Calculated properties

At the PET-MAD-S 1.6 (machine-learned potential) level, fluorite-type cobalt disilicide (#225) ([001] axis strained uniaxially by +0.75%) shows a minimum optical phonon frequency ω_min at the Γ point (imaginary modes negative) of 296.3 cm⁻¹. At the DFT-r2SCAN level, cubic CaHg2Mg (#225) shows a solar absorption efficiency of a flat surface of 17 %, a −ε1/ε2 at 555 nm of 2.89, a reflectance at 555 nm of 84 %, a light transmittance τv of a layer of thickness 10 nm under daylight illumination of 46 %, a ΔR between polarizations at 555 nm of 0 points and an intermediate principal plasma energy normalized to the largest of 1. According to DFT-r2SCAN, monoclinic F12Hg3K2Sn2 (#12) (gap: HSE06, wavelength: 589, thickness: 500) has a theoretical Kane energy EP of the lowest direct interband transition of 2.63 eV. Experiment gives LiI (Fm-3m) a volume of 27.00 Å³/atom (diffraction). According to vdW-DF-cx, rock-salt lithium iodide has a V/N of 26.9 Å³/atom. Experiment gives unstrained AuCu (P4/mmm) a volume of 14.39 Å³/atom (diffraction). At the PET-OMat-S (machine-learned potential) level, L10 AuCu (#123) (+0.5% (001) biaxial strain) shows a V/N of 14.9 Å³/atom. At the r2SCAN, for the best-conducting or the mean polarisation level, Li4H3 (R-3m) shows a photon energy for an interband contribution of 1 to the imaginary permittivity (light polarized along the best-conducting direction or polarization-averaged) of 4.11 eV and a lowest plasmon energy ħω_p (highest-conductivity or averaged polarization) of 1.83 eV. At the DFT-r2SCAN level, orthorhombic AsLuSe (#62) shows a V/N of 21.2 Å³/atom. At the r2SCAN+rVV10 level, Be3O2F2 (P-4m2) shows a formation energy per atom of -3.19 eV/atom. At the DFT-r2SCAN level, trigonal KLi2P2Th (#164) shows a formation energy per atom of -0.97 eV/atom. According to DFT-r2SCAN, hexagonal ordered W0.25Mo0.75N (#187) has a V/N of 10.0 Å³/atom. According to DFT-r2SCAN, ZrNiSi (F-43m) has a mass per unit volume of 6.08 g/cm^3, a formation energy ΔEcp relative to the most competing phases of 60 meV per atom and a cohesive energy of 5.88 eV/atom. Experiment gives unstrained PtS (P42/mmc) a volume of 18.36 Å³/atom (diffraction). At the GFN1-xTB (tight binding) level, cooperite (platinum(II) sulfide) (-3% (001) biaxial strain) (remark: doubtful: it relaxed to a cell whose proportions differ from the given one's by over 8%) shows a V/N of 18.2 Å³/atom. According to DFT-PBEsol, MgZnSe2 (P3m1) (-1% biaxial strain in the (0001) plane) has a stiffness matrix element C13 of 39.02 GPa, a stiffness matrix element C33 of 102.7 GPa, a stiffness matrix element C44 of 14.40 GPa, an E_strained − E_unstrained of 1.817 meV per atom, a ν_VRH of 0.353 and an aggregate compressional wave velocity VP of 4.399 km s⁻¹. In the lab, ZnSe (cubic, F-43m) at ambient pressure shows a = 5.671 Å. In the lab, ZnSe (zincblende, F-43m) at ambient pressure shows a density of 5.27 g/cm³. According to DFT-PBEsol, ZnSe (zinc selenide) (under 2 GPa) has an a-axis length of 5.578 Å, a mass per unit volume of 5.525 g/cm^3, a nearest-neighbor distance averaged over all atoms of 2.415 Å, a min. Zn–1NN distance of 2.415 Å, a longest Zn bond length in the first coordination shell of 2.415 Å and a dilatation ΔV/V of -2.784 %. At the DFT-r2SCAN level, tetragonal Ge2Ru2Y (#139) shows a theoretical band gap Eg of 0.00 eV. When ZnS (F-43m) at ambient pressure is measured, the volume is 19.84 Å³/atom (diffraction). According to DFT (LDA), cubic zinc sulfide (under 2.5 GPa) has a V/N of 18.2 Å³/atom. At the r2SCAN+rVV10 level, CsNaSn2Se5 (P-1) shows a V/N of 30.9 Å³/atom. At the r2SCAN+rVV10 level, tetragonal AlCuF6K (#113) shows a V/N of 12.8 Å³/atom. According to PBE+D3(BJ), an isolated sheet of skippenite (Bi2Se2Te) (3-layer slab) has a cleaving energy of 0.43 J/m^2. At the DFT-r2SCAN level, tetragonal Cr2O6Re (#136) shows a magnetization M of 0.78 μB per atom. At the DFT-PBE level, monoclinic ordered Ta0.5Nb0.5W (#10) ([010] axis strained uniaxially by -1.5%) shows a longest Ta bond length in the first coordination shell of 2.827 Å and an avg. transverse strain εT of 0.566 %. In experiments on In0.5Al0.5P (alloy, F-43m), the smallest direct gap is 2.61 eV (film, 6e+17 carriers per cm³, p-type cladding layer in laser structure, photoreflectance). According to SCAN, trigonal ordered In0.5Al0.5P (#156) (under biaxial strain of -4.5% in the (0001) plane, other dimensions fixed) has a theoretical band gap Eg of 1.38 eV. At the DFT-PBEsol level, tetragonal In3MgSr (#119) shows a relative temperature coefficient of the electron-phonon resistivity, d(ln ρ)/dT, at room temperature of 0.34 % per K. At the DFT-r2SCAN level, Ca3BC2 (P4/mmm) shows a magnetization M of 0.11 μB per atom.